{"compound": "NiSe2", "space_group": "I41/amd", "method": "PBEsol+DMFT", "electronic heat capacity coefficient γ [mJ/(mol K²)]": 3.744, "lab value": "NiSe2 (Pa-3): Sommerfeld coefficient 8.49 mJ/(mol K²) (by heat capacity)"}
{"compound": "Ga6Ni5Mn", "space_group": "Immm, orthorhombic", "method": "PBEsol+DMFT", "remark": "not the ground state", "electronic heat capacity coefficient γ [mJ/(mol K²)]": 42.07}
{"compound": "RhTa", "space_group": "P4/nmm, tetragonal", "method": "PBEsol+DMFT", "electronic heat capacity coefficient γ [mJ/(mol K²)]": 4.246}
{"compound": "ZnTiZr4", "space_group": "Cmmm, orthorhombic", "method": "PBEsol+DMFT", "electronic heat capacity coefficient γ [mJ/(mol K²)]": 15.882}
{"compound": "Al2NiCoTi", "space_group": "Pm, monoclinic", "system": "1 + 1 superlattice", "method": "PBEsol+DMFT", "electronic heat capacity coefficient γ [mJ/(mol K²)]": 19.210}
{"compound": "Ir4MnV3", "space_group": "Cmmm, orthorhombic", "method": "PBEsol+DMFT", "electronic heat capacity coefficient γ [mJ/(mol K²)]": 45.264}
{"compound": "CuCoTi4", "space_group": "P4/mmm, tetragonal", "system": "-1% biaxial strain in the (110) plane", "method": "PBEsol+DMFT", "electronic heat capacity coefficient γ [mJ/(mol K²)]": 13.236}
{"compound": "CuAgCo", "space_group": "P2/m, monoclinic", "method": "PBEsol+DMFT", "electronic heat capacity coefficient γ [mJ/(mol K²)]": 55.35}
{"compound": "Nb2Se5", "space_group": "C2/c, monoclinic", "method": "PBEsol+DMFT", "electronic heat capacity coefficient γ [mJ/(mol K²)]": 3.927}
{"compound": "Ni3Ru2Ca", "space_group": "P6/mmm, hexagonal", "method": "PBEsol+DMFT", "electronic heat capacity coefficient γ [mJ/(mol K²)]": 58.518}
{"compound": "CuNiTe", "space_group": "F-43m, cubic", "system": "at 15 GPa", "method": "PBEsol+DMFT", "electronic heat capacity coefficient γ [mJ/(mol K²)]": 3.462}
{"compound": "SnNiCuAg", "space_group": "Pmmm, orthorhombic", "method": "PBEsol+DMFT", "electronic heat capacity coefficient γ [mJ/(mol K²)]": 4.708}